Simulation summary

r2SCANh run on hcp Co (P6_3/mmc) finished: volume = 10.6 A^3/atom [experiment: volume 11.07 Å³/atom (diffraction)]